Comparing methods with experiment: Néel temperature

wurtz-stannite Cu2FeSiS4: calculated: r2SCAN 19 K | measured: 14 K (from the magnetic susceptibility, on a powder)
orthorhombic CrVO4 (Cmcm): calculated: r2SCAN+U 28 K | measured: 50 K; 51 K
α-Fe2O3 (R-3c): calculated: r2SCAN linear response, Monte Carlo 1043 K; r2SCAN+U fit to orders, Monte Carlo 784 K | measured: 948 K (hematite, natural)
Ni3TeO6 (R3): calculated: r2SCAN+U 33 K | measured: 52 K (roughly, by magnetometry, on a single crystal)
Sr2MnO4 (I4/mmm): calculated: r2SCAN+U fit to orders, Monte Carlo 69 K | measured: 170 K (β, K2NiF4 type, approximate)
TaMnP (Pnma): calculated: r2SCAN 721 K | measured: 242 K (by electrical resistivity, the higher of two crystals, the other at 225 K)
CsFeF4 (P4/nmm): calculated: r2SCAN+U fit to orders, Monte Carlo 173 K; r2SCAN linear response, Monte Carlo 215 K | measured: 160 K
alpha-Sr2VO4 (I4/mmm): calculated: r2SCAN+U 84 K | measured: 8 K (K2NiF4 type, powder, muon spin rotation)
pauflerite (VO(SO4)): calculated: r2SCAN+U 6.1 K | measured: 25 K (β)
perovskite RbMnF3 (Pm-3m): calculated: r2SCAN+U fit to orders, Monte Carlo 75 K; r2SCAN+U 76 K | measured: 83 K (perovskite)
güggenite (Cu2MgO3): calculated: r2SCAN 184 K; r2SCAN linear response, Monte Carlo 184 K | measured: 95 K
LiFePO4 (Pnma): calculated: r2SCAN+U 6.9 K | measured: 50 K (from magnetic susceptibility and thermal expansion, on a single crystal); 53 K (olivine)
NaFeF4 (P21/c): calculated: r2SCAN+U 110 K | measured: 111.5 K (powder, Mössbauer spectroscopy)
scheelite-type KRuO4: calculated: r2SCAN 24 K | measured: 22.4 K
T′-La4Ni3O8: calculated: r2SCAN 300 K | measured: 105 K (coincides with metal-insulator transition)
SrVHO2 (P4/mmm): calculated: r2SCAN fit to orders, Monte Carlo 427 K; r2SCAN 428 K; r2SCAN linear response, Monte Carlo 463 K | measured: 378 K